Compound & Space group & Case & Functional & Remark & Result & observed \\
\hline
amorphous Si70Y25Sr5 oxide & - & - & DFT-r2SCAN & a learned potential made the glass & per-atom formation energy -3.156 eV atom⁻¹ & - \\
PbCrO4 & P21/c & light: 405, lifetime: 1, gap: HSE06, bands: semilocal & HSE06, with r2SCAN's spin-orbit correction & - & calculated cell absorber E$_{g}$ 2.68 eV & band gap 2.3 eV \\
YOBr/Mo$_{0.25}$W$_{0.75}$Se$_{2}$ heterobilayer & - & - & HSE06 with r2SCAN's spin-orbit shift & - & calculated band gap of the bottom layer 1.74 eV; calculated band gap of the top layer 5.89 eV & - \\
BiGeTe$_{2}$ & R-3m & - & vdW-DF & - & wavenumber of the lowest-lying optical phonon at the Brillouin zone centre (negative if imaginary) 27.00 cm^-1 & - \\
Fr$_{2}$KTbI$_{6}$ & Fm-3m & - & r2SCAN+rVV10 & 4f levels left out & energy above the convex hull 32 meV/atom; crystal density 4.74 g/cm³; formation energy with SOC -1.667 eV atom⁻¹ & - \\
monolayer WSi2N4 on Tl(0001) & - & - & r2SCAN+rVV10 with HSE06 band edges & this method failed a lab check: a barrier's change between two contacts, against spectra & Φ$_{Bn}$ 0.407 eV; Φ$_{Bp}$ 2.287 eV & - \\
C$_{10}$H$_{2}$Cl$_{2}$O$_{2}$S$_{2}$ & P2$_{1}$/c & under an applied pressure of 6 GPa & PET-OMat-S+D3(BJ) (machine-learned potential) & - & mean atomic volume 11 Å^3/atom & C10H2Cl2O2S2 (P21/c) at ambient pressure: volume 14.55 Å³/atom (100 K, diffraction) \\
LaHICl & P6$_{3}$mc & at T = 300 K & r2SCAN+rVV10 & - & κ$_{lat}$ (a axis) 7.9 W m-1 K-1; b-axis lattice thermal conductivity 7.9 W m-1 K-1; c-axis phonon thermal conductivity k$_{ph}$ 1.1 W m-1 K-1 & - \\
Co$_{71}$Nb$_{13}$B$_{16}$ metallic glass & - & - & DFT-r2SCAN & a learned potential made the glass & volumetric mass density 8.52 g/cm³ & - \\
Ba$_{2}$GeN & P2$_{1}$/c & neutral missing N atom (v$_{N}$), N-rich chemical potentials & DFT-r2SCAN & - & defect formation enthalpy ΔH$_{f}$ 1.2 eV & - \\
Sr5Al6 & P-6m2 & - & DFT-r2SCAN & - & mean imaginary part of the interband dielectric function from 800 to 2500 nm 30 & - \\
Ba$_{4}$SnBi$_{4}$ & P4$_{2}$/nmc & - & r2SCAN+rVV10 & - & plasma frequency 0.42 eV; rms band velocity at the Fermi level 1.94 ×10⁵ m/s; ρλ 588 ×10⁻¹⁶ Ω m²; minimum plasma energy ħω_p 0.26 eV; largest principal plasma frequency 0.48 eV; ρλ product along the best axis 464 ×10⁻¹⁶ Ω m² & - \\
VCl$_{2}$F$_{2}$ & P2/c & - & r2SCAN+U+rVV10 & - & ΔE$_{f}$ -2.1 eV atom⁻¹ & - \\
Mg$_{2}$ZnCrN$_{4}$ & I-42m & - & DFT-r2SCAN & - & energy above the convex hull 37 meV/atom; atomisation energy per atom 4.08 eV atom⁻¹; crystal density 3.93 g/cm³ & - \\
2H-NbS$_{2}$ & - & +2% axial strain in the [11-20] direction & rVV10 & - & wavenumber of the lowest-lying optical phonon at the Brillouin zone centre (negative if imaginary) 32.41 cm^-1 & - \\
Ga$_{7}$AlSb$_{8}$ & F-43m & at T = 300 K & r2SCAN+rVV10 & - & cubic anharmonic force as a percentage of the harmonic force at classical thermal displacements 17; four-phonon percentage of the total scattering rate of heat-carrying phonons 19 & - \\
La$_{2}$PdNiSb$_{2}$ & P-6m2 & - & DFT-PBEsol & - & mean atomic volume 24 Å^3/atom & - \\
BaTb$_{2}$PdO$_{5}$ & P4/mbm & - & DFT-r2SCAN & - & density-of-states mass of conduction electrons 8.8 m₀; conduction band effective density of states N$_{c}$ at room temperature 6.5e+20 cm^-3; energy separation between the two lowest conduction bands 0.00 eV; effective mass (holes) 3.2 m₀; m$_{h}$* (DOS) 6.5 m₀; effective density of states in the valence band at room temperature 4.2e+20 cm^-3 & - \\
VNICl$_{3}$ & - & S-for-Cl substitution (S$_{Cl}$) (site 3 of 3) in a sheet, S doping level: 16.7% & DFT-r2SCAN & doubtful & net spin magnetisation per cell 0.500 μ_B; maximum site-projected spin moment 0.138 μ_B & - \\
Ti2Zn5Al & Pbam & - & DFT-r2SCAN & - & mean Bader basin volume V$_{Bader}$ of Ti 11.2 Å3; mean Bader basin volume V$_{Bader}$ of Zn 16.1 Å3; mean Bader basin volume V$_{Bader}$ of Al 14.5 Å3 & - \\
Ag$_{5}$Au$_{4}$Al$_{2}$ & P2/m & - & DFT-r2SCAN & - & ΔE$_{f}$ -0.1 eV atom⁻¹ & - \\
SrGeS2 & Pmc21 & at 300 K & DFT-r2SCAN & - & phonon thermal conductivity in the a direction inside one 100 nm grain 2.3 W m-1 K-1; lattice thermal conductivity κ$_{L}$ of an individual 100 nm crystallite along the b axis 1.6 W m-1 K-1; intragrain lattice thermal conductivity along c for a grain size of 100 nm 1.4 W m-1 K-1 & - \\
Ca2ScNbO6 & Fm-3m & - & HSE06+BSE & - & binding energy E$_{bind}$ of the lowest momentum-direct exciton 0.485 eV; refractive index at 589 nm including excitonic effects 2.274 & - \\
Hf$_{2}$Fe$_{3}$Ir & P6$_{3}$/mmc & - & DFT-r2SCAN & - & mean Bader basin volume V$_{Bader}$ of Hf 13.8 Å3; mean Bader basin volume V$_{Bader}$ of Fe 13.4 Å3; mean Bader basin volume V$_{Bader}$ of Ir 21.5 Å3 & - \\